We ran r2SCAN+rVV10 on AlTe (P6_3/mmc) and found that its net moment is 0.0 μB per atom.

When GaNb2Si3 (Amm2) is calculated with r2SCAN, the net moment is 0.0 μB per atom.

Measurements on unstrained FeGe (cubic B20, P213) find a saturation moment per atom of 0.5 μB. We ran rev-vdW-DF2 on hexagonal FeGe (P6/mmm) (-2.4% uniaxial strain along [1-100]) and found that its net moment is 0.7 μB per atom.

When TiMnNaS4 (P2/m) is calculated with r2SCAN, the net moment is 0.6 μB per atom.

We ran r2SCAN on Fe2ZrSc (Fm-3m) and found that its net moment is 0.0 μB per atom.

When Sc4SiTe (C2/c) is calculated with r2SCAN, the net moment is 0.0 μB per atom.

When Ca2Ni6P5 (I4/mmm) is calculated with r2SCAN, the net moment is 0.0 μB per atom.

When Tl2TeS3 (Pnma) is calculated with r2SCAN, the net moment is 0.0 μB per atom.

When CeYbP2O8 (C2) is calculated with r2SCAN+U, the net moment is 0.0 μB per atom.

When smithsonite (ZnCO3) is calculated with r2SCAN, the net moment is 0.0 μB per atom.

We ran r2SCAN on SnAuMnNbSi (C2/m) and found that its net moment is 0.0 μB per atom.

When RhNi2Te3 (P2_1/m) is calculated with r2SCAN+rVV10, the net moment is 0.0 μB per atom.

When VCe3O6 (P2_1/c) is calculated with r2SCAN+U, the net moment is 0.5 μB per atom.

When AlSc2Te (Cmcm) is calculated with r2SCAN, the net moment is 0.0 μB per atom.

When Sn2CuLiTe2Se (R3m) is calculated with HSE06, the net moment is 0.0 μB per atom.

When HfN (P63/mmc) is calculated with r2SCAN, the net moment is 0.0 μB per atom.

We ran r2SCAN+rVV10 on HgAsP (R3m) and found that its net moment is 0.0 μB per atom.

When Sn4Sc3B (P222_1) is calculated with r2SCAN, the net moment is 0.0 μB per atom.

When Li2MnBr4 (Cmmm) is calculated with r2SCAN+U, the net moment is 0.0 μB per atom.

We ran r2SCAN+rVV10 on Hf3CaS6 (C2/m) and found that its net moment is 0.0 μB per atom.

When TaZr4N4 (I4/m) is calculated with r2SCAN, the net moment is 0.0 μB per atom.

We ran r2SCAN on Al3Mn4Ti2C3 (C2/c) and found that its net moment is 0.0 μB per atom.

When Na2ZnU2(C2O4)6·4H2O (P-1) is calculated with r2SCAN+U, the net moment is 0.0 μB per atom.

When Mn3SrO4 (C2/c) is calculated with r2SCAN+U, the net moment is 0.0 μB per atom.